formula, symmetry, system, functional, remark, result, lab value
Ba2ScO3Cl, P4/nmm, -, PBEsol, -, lowest optical phonon at the zone centre (negative if imaginary) 42.41 cm⁻¹; mean electronic relative permittivity 4.139; long-wavelength refractive index (mean over directions) 2.034; birefringence (extraordinary less ordinary index) -0.011, -
ordered Zn0.5Hg0.5O, C2/c, -, PBEsol, -, lowest optical phonon at the zone centre (negative if imaginary) 39.23 cm⁻¹, -
Y2CoIr3 intermetallic, R-3m, -, r²SCAN, -, elastic constant (C11) 303 GPa; elastic constant (C12) 133 GPa; elastic constant (C13) 115 GPa; elastic constant (C33) 310 GPa; elastic constant (C44) 56.9 GPa; elastic constant (C14) 12.1 GPa, -
Zr3Au4 intermetallic, I4/mmm, -, r²SCAN, -, plasma frequency 3.47 eV; rms Fermi velocity 4.66 ×10⁵ m/s; resistivity times mean free path 19.8 ×10⁻¹⁶ Ω m²; lowest plasma frequency 1.76 eV; highest plasma frequency 4.06 eV; resistivity times mean free path along best axis 14.3 ×10⁻¹⁶ Ω m², -
niobium phosphide (NbP), I41md, dilute solid solution of gold, r²SCAN, it replaces Nb; with a chemical potential of -2.11 eV for the replaced atom, heat of solution from its element 2.36 eV, -
Na2ZnSi3O8, P21, -, G0W0 with spin-orbit coupling, -, theoretical band gap 7.50 eV, -
Mg5PdPt6, Immm, -, r²SCAN, -, states at Fermi level with spin-orbit coupling 0.32 per eV per atom, -
PtCu5Zn6 intermetallic, Immm, -, r²SCAN, -, resistivity times mean free path along worst axis 11.4 ×10⁻¹⁶ Ω m², -
magnesium molybdenum oxide (MgMoO4), I41/a, -, PBEsol, -, volume 10.8 Å³ per atom, "MgMoO4 (C2/m): volume 13.23 Å³/atom (293 K, diffraction)"
fcc Cu, -, "substitutional arsenic, on 1 of 27 sublattice sites", PET-OMat-S (machine-learned potential), -, substitution energy 0.21 eV, -
lithium gallium bromide (LiGaBr4), P21/c, p-type carriers, HSE06 + spin-orbit coupling, -, Seebeck coefficient at 300 K (doping 1e+18 per cm³) 610 μV/K; Seebeck coefficient at 300 K (doping 1e+19 per cm³) 413 μV/K; Seebeck coefficient at 300 K (doping 1e+20 per cm³) 230 μV/K; Seebeck coefficient at 300 K (doping 1e+21 per cm³) 84 μV/K, -
alpha-CeS2, -, -, r²SCAN, -, magnetic moment 0.33 μB per atom, -
SrCo2(AsO4)2, R-3, -, HSE06, -, sizes of the largest moments within atomic spheres (Co) 2.63 μB, -
Li4Fe3Cr3Sb2O16, Cm, (0 1 0) face, r2SCAN+U, -, surface energy 1.36 J/m², -
amorphous 80SiO2·8.1Y2O3·11.9GeO2, -, -, r2SCAN+rVV10, a learned potential made the glass, density 2.87 g/cm³, -
amorphous Si61Ca20Al10Na9 oxide, -, -, r2SCAN+rVV10, a learned potential made the glass, density 2.623 g/cm³; Young's modulus 71.907 GPa; mean coordination of the cations 4.602; mean bond length 1.941 Å; formation energy -3.052 eV/atom, -
C6H5K2NaO7, P-1, "sulfur dopant on an oxygen site, Wyck. 2i, x/a = 0.41, y/b = 0.09, z/c = 0.2", HSE06, -, transition level above valence band (+2/+1) 0.50 eV; transition level below conduction band (+2/+1) 5.74 eV; transition level above valence band (+1/0) 0.98 eV; transition level below conduction band (+1/0) 5.26 eV, -
Sc4P3Se, Cmmm, -, r2SCAN+rVV10, -, magnetic moment 0.00 μB per atom, -
Sb4Se3, R-3m, -, r2SCAN+rVV10, -, mean phonon frequency (Sb) 98 cm-1; mean phonon frequency (Se) 111 cm-1, -
F-43m SiC(110) on Fd-3m Si(110), -, -, r2SCAN+rVV10, -, work of separation 3.34 J/m²; shortest distance across 1.88 Å; interface dipole -0.104 eV, -
Sc5Si2Bi, I4/mcm, -, r²SCAN, -, states at the Fermi level 0.73 per eV per atom, -
potassium bismuth protactinium oxide (K2BiPaO6), Fm-3m, -, r2SCAN shifted to the HSE06 gap, -, refractive index at long wavelengths 2.06; electronic permittivity 4.26; refractive index at 589 nm 2.15; Abbe number 15; onset of direct absorption at 1 per μm 3.52 eV; theoretical onset above band gap 0.40 eV, -
rock salt CaO, -, -, r²SCAN, -, volume 13.9 Å³ per atom, "volume 13.97 Å³/atom (293 K, diffraction)"
ordered Mg0.5Zn0.5O, P3m1, "neutral magnesium vacancy, Mg-rich growth conditions", r²SCAN, -, formation energy 8.75 eV, -
calcium gallium selenide (CaGa2Se4), Cccm, -, r2SCAN+rVV10 and r2SCAN, -, strongest infrared line 213 cm-1; strongest infrared line's intensity 475 km/mol; total infrared intensity 1767 km/mol; highest polar longitudinal frequency 285 cm-1, -
anatase (TiO2), -, -, r²SCAN, -, shear modulus 61.8 GPa; Young's modulus 168 GPa; Poisson ratio 0.36; density 3.88 g/cm³; hydrostatic bulk modulus 190 GPa; universal anisotropy index 0.57, "density 3.893 g/cm³ (anatase, 298 K, X-ray diffraction), bulk modulus 183 GPa (anatase); TiO2 (P42/mnm): Poisson's ratio 0.28 (296 K, purity 99.6%, sample density 4.01 g/cm3); TiO2 (phase not stated): shear modulus 115 GPa, Young's modulus 282 GPa"
tetragonal scheelite BiVO4, -, bismuth interstitial, r2SCAN with HSE06 band edges, -, transition level above valence band (+3/+2) 2.54 eV; transition level below conduction band (+3/+2) 0.75 eV, -
Y2Mo3Si4, P21/c, (100) surface, r²SCAN, -, surface energy 1.62 J/m², -
Fr2NaCeBr6, Fm-3m, -, r2SCAN+U, -, magnetic moment 0.10 μB per atom, -
pre-perovskite PbTiO3, I4/m, Ti on Pb's site, r2SCAN with HSE06 band edges, further charges may be stable, unpaired electrons (charge +2) 0.00; unpaired electrons (charge +1) 1, -
CuGaTeS, Cc, neutral S vacancy, r²SCAN, -, change of the net moment by a vacancy 0.00 μB, -
beryllium zinc telluride (Be3ZnTe4), P-43m, -, GFN1-xTB (tight binding), -, lowest optical phonon at the zone centre (negative if imaginary) 94.09 cm⁻¹, -